compound	symmetry	system	functional	volume [A^3/atom]	measured
monoclinic Cu6Ba3SiGe2	C2/m	biaxial ε∥ = +0.75%, (001) plane	DFT-PBEsol	21	-
monoclinic SnCs4O4	C2/m	-	DFT-PBEsol	25	SnCs4O4 (P21/c): volume 25.88 Å³/atom (diffraction)
orthorhombic Ag5PO4	Pmn2_1	-	r2SCAN+rVV10	14	-
tetragonal SnZn4Ba2Ge3	P-4m2	-	DFT (r2SCAN)	23	-
triclinic PdCu2TlCl8	P-1	-	r2SCAN+rVV10	24	-
CdI2-type hafnium(IV) sulfide	-	uniaxial strain ε = +2.4% along [1-100]	rev-vdW-DF2	22	-
Ca3Ni2P3	Cmcm	-	DFT (r2SCAN)	18	-
orthorhombic LaGaO3	Pnma	-	r2SCANh	12	volume 11.78 Å³/atom (diffraction)
tetragonal HfIn2HgS6	I4_1/amd	-	r2SCAN+rVV10	24	-
monoclinic Pd2AgF5	C2/m	-	DFT (r2SCAN)	14	-
RbTe	Pbam	-	DFT (r2SCAN)	40	-
rhombohedral Co3Y4IO14	R-3m	-	r2SCAN+U	12	-
tetragonal SnSrLi2Se4	I-42m	-	PET-MAD-S 1.6+D3(BJ) (machine-learned potential)	25	-
cubic PbSi7C8	F-43m	-	PET-OMAD-S (machine-learned potential)	11	-
trigonal PdCo2TiSi5	P3m1	-	DFT (r2SCAN)	14	-
rhombohedral TaHf6N7	R-3	-	DFT (r2SCAN)	11	-
tetragonal MnIrCaSi2	I-4m2	-	PET-OMat-S (machine-learned potential)	17	-
monoclinic In3Ir2La2	C2/m	-	DFT (r2SCAN)	24	-
tetragonal Ni9Cr2V	P4/mmm	-	DFT (r2SCAN)	11	-
B1 yttrium monosulphide	-	-	vdW-DF3-opt2	21	volume 20.65 Å³/atom (diffraction)
In4PSb3	R3m	-1.5% uniaxial strain along [0001]	PET-OMat-S (machine-learned potential)	34	-
Sr2N2F	C2/c	-	DFT (r2SCAN)	18	-
rhombohedral BiZnAu	R-3m	-	r2SCAN+rVV10	23	-
orthorhombic VAsTe	Immm	-	PET-OMat-S (machine-learned potential)	19	-